Calculated properties

Q: What does r2SCAN+rVV10 give for monoclinic Cu$_{2}$Tl$_{2}$O$_{3}$ (space group C2/m, monoclinic)?
A: The density ρ is 8.40 g/cm3 and the E$_{coh}$ per atom is 3.79 eV atom⁻¹.

Q: What does r2SCAN give for CuAsCl (space group P-3m1)?
A: The formation energy from the elements is -0.45 eV atom⁻¹.

Task: estimate the rev-vdW-DF2 result for an atomically thin sheet of rhombohedral TaSnTiS$_{6}$ (space group R3, rhombohedral) (1-layer-thick film).
Answer: cleaving energy 0.34 J m-2

Q: What does r2SCAN give for tetragonal Mn$_{5}$Sr$_{2}$As$_{4}$F$_{2}$ (space group P$\bar{4}$m2, tetragonal) (remark: the magnetic order is undecided)?
A: The magnetic moment is 0.38 Bohr magnetons per atom.

Task: estimate the PET-OMAD-S (machine-learned potential) result for tetragonal InKSe$_{2}$ (space group I4/mcm, tetragonal) (remark: without LO-TO splitting).
Answer: maximum zone-center phonon frequency (no LO-TO splitting) 228 cm^-1

Task: estimate the PBEsol result for antifluorite Na$_{2}$Se (under 1 GPa).
Answer: cell volume per atom 24.8 Å^3/atom
As measured, Na2Se (Fm-3m) at ambient pressure has a volume of 26.31 Å³/atom (diffraction).

Task: estimate the r2SCAN+rVV10, averaged at 300 K result for cubic RhAsTe (space group P2$_{1}$3, cubic).
Answer: mean hole effective mass m$_{h}$* 0.31 m_e

Task: estimate the HSE06 result for Si2(CN2)N2 (space group P42/m).
Answer: calculated band gap E$_{g}$ 4.90 eV

Task: estimate the r2SCAN+rVV10 result for MgAlBO4 (space group Pnma).
Answer: magnetic moment 0.00 Bohr magnetons per atom

Task: estimate the r2SCAN result for rhombohedral In$_{2}$Li$_{3}$ (space group R$\bar{3}$m, rhombohedral) (applied [1$\bar{1}$00]–[0001] shear of +4.5%).
Answer: DOS near E$_{F}$ (about ±0.2 eV) 0.202 states/eV per atom, strain-induced change in total energy 2.301 meV per atom and shear stress σ$_{s}$ 0.926 GPa

Task: estimate the PBE result for hexagonal Pt$_{2}$LaB (space group P6$_{2}$22, hexagonal) (spin polarisation off).
Answer: density ρ 12.49 g/cm3, E$_{coh}$ per atom 6.31 eV atom⁻¹ and electronic DOS g(E$_{F}$) 0.28 per eV per atom

Q: What does r2SCAN give for rhombohedral Hf$_{2}$PbBaO$_{6}$ (space group R3, rhombohedral)?
A: The density ρ is 9.18 g/cm3, the formation energy with respect to competing phases is 14 meV per atom and the E$_{coh}$ per atom is 6.68 eV atom⁻¹.

Task: estimate the r2SCAN result for orthorhombic HgCs$_{2}$Cl$_{4}$ (space group Ama2, orthorhombic).
Answer: formation energy from the elements -1.66 eV atom⁻¹

Task: estimate the the RPA on formation and cohesion (on r2SCAN's orbitals) result for α-quartz-type BeF$_{2}$.
Answer: E$_{coh}$ (RPA) 5.02 eV atom⁻¹ and compound formation energy from RPA total energies -3.48 eV atom⁻¹
In the lab, it shows a formation enthalpy of -1026.8 kJ/mol (quartz type, 298 K). In the lab, BeF2 (phase not stated) shows a cohesive energy of 1502 kJ/mol (atomization energy of the solid).

Q: What does r2SCAN give for monoclinic Ru$_{2}$O$_{5}$ (space group C2/c, monoclinic)?
A: The density ρ is 6.33 g/cm3, the formation energy with respect to competing phases is -4 meV per atom and the E$_{coh}$ per atom is 4.86 eV atom⁻¹.

Task: estimate the r2SCAN+U result for orthorhombic FeOF (space group Pca2$_{1}$, orthorhombic).
Answer: calculated direct band gap 2.95 eV

Task: estimate the LDA result for an atomically thin sheet of tetragonal CuSnO$_{2}$ (space group P4mm, tetragonal) (number of layers: 3).
Answer: cleaving energy 0.48 J m-2

Q: What does r2SCAN give for orthorhombic CuAgCs$_{2}$O$_{2}$ (space group Amm2, orthorhombic)?
A: The density ρ is 4.64 g/cm3, the formation energy with respect to competing phases is 20 meV per atom and the E$_{coh}$ per atom is 3.26 eV atom⁻¹.

Task: estimate the HSE06 with spin-orbit coupling result for rhombohedral TaScPb$_{2}$O$_{6}$.
Answer: HSE06 single-axis weight of the spin polarisation at the bottom of the conduction band 82 %, HSE06 spin splitting at the conduction band minimum 14 meV, HSE06 band-gap energy (SOC included) 3.73 eV, single-axis spin fraction at the valence band edge in HSE06 91 %, valence-band-edge spin splitting calculated with HSE06 6 meV and CBM Rashba splitting coefficient calculated with HSE06 0.34 eV Å

Q: What does HSE06 give for NbOCl3·H2O (space group P21/m)?
A: The calculated band gap E$_{g}$ is 4.16 eV.

Task: estimate the PBE result for Al on Al(100), at 270 K and 0.17 ML/s.
Answer: migration barrier over a descending step 0.416 eV

Q: What does HSE06 give for hexagonal CdLiSb (space group P6$_{3}$mc, hexagonal)?
A: The calculated direct band gap is 0.70 eV.

Q: What does r2SCAN+U fit to orders give for LiCr2O4 (space group Pmc21)?
A: The width of the magnon spectrum from mapping the energies of magnetic orders onto a spin model is 330 meV and the Curie–Weiss temperature Θ$_{CW}$ from exchange parameters fitted to magnetic orderings is 683 K.

Task: estimate the r2SCAN result for orthorhombic PtCs$_{2}$S$_{2}$ (space group Immm, orthorhombic).
Answer: density ρ 5.97 g/cm3, formation energy with respect to competing phases -70 meV per atom and E$_{coh}$ per atom 3.69 eV atom⁻¹

Task: estimate the PBEsol result for tetragonal AlCuAu$_{2}$ (space group I$\bar{4}$m2, tetragonal).
Answer: resistivity–mean free path product in the basal plane 10.74 10⁻¹⁶ Ω m², product of resistivity and electron mean free path along the c direction 16.05 10⁻¹⁶ Ω m² and Voigt-Reuss-Hill Poisson ratio ν$_{VRH}$ 0.411

Task: estimate the LDA result for tetragonal GaMgY (space group P4/nmm, tetragonal).
Answer: calculated band gap E$_{g}$ 0.00 eV

Task: estimate the r2SCAN result for orthorhombic VMnBO$_{4}$ (space group Pnma, orthorhombic) (remark: the magnetic order is undecided).
Answer: maximum local magnetic moment 4.09 μB, magnetisation μ$_{0M}$ 0.00 T and ferromagnetic stabilization energy relative to the lowest competing magnetic order -35 meV per magnetic atom

Q: What does r2SCAN+rVV10 give for orthorhombic Ni$_{2}$KTeO$_{6}$ (space group Ama2, orthorhombic)?
A: The density ρ is 4.39 g/cm3, the formation energy with respect to competing phases is 7 meV per atom and the E$_{coh}$ per atom is 4.38 eV atom⁻¹.

Task: estimate the an independent-particle absorption spectrum (r2SCAN+rVV10, shifted to HSE06's gap) result for orthorhombic BSeCl (space group Amm2, orthorhombic).
Answer: birefringence (λ = 589 nm) 0.964, refractive index at a wavelength of 589 nm 2.19 and calculated absorption onset relative to the band gap 0.00 eV

Task: estimate the r2SCAN result for monoclinic Co$_{3}$CrO$_{8}$H$_{3}$ (space group Pm, monoclinic).
Answer: density ρ 5.42 g/cm3, formation energy with respect to competing phases 32 meV per atom and E$_{coh}$ per atom 4.56 eV atom⁻¹

Q: What does WC give for α-Ti (space group P63/mmc)?
A: The cell volume per atom is 16.7 Å^3/atom.
Experiment gives Ti (P63/mmc) a volume of 17.66 Å³/atom (diffraction).

Q: What does PBE force theorem give for rhombohedral Fe$_{8}$P (space group R$\bar{3}$, rhombohedral) (transition: Curie)?
A: The Curie–Weiss temperature from the magnetic force theorem is 1624 K, the force-theorem magnon bandwidth is 738 meV and the D$_{sw}$ (magnetic force theorem) is 306 meV Å².